Calculated properties

ordered PtGa0.75Al0.25 (space group R3, #146) by DFT (r2SCAN) -> cell volume per atom 14.8 Å³/atom
WC-type niobium nitride by DFT (LDA) -> cell volume per atom 10.4 Å³/atom [measured: volume 10.44 Å³/atom (diffraction)]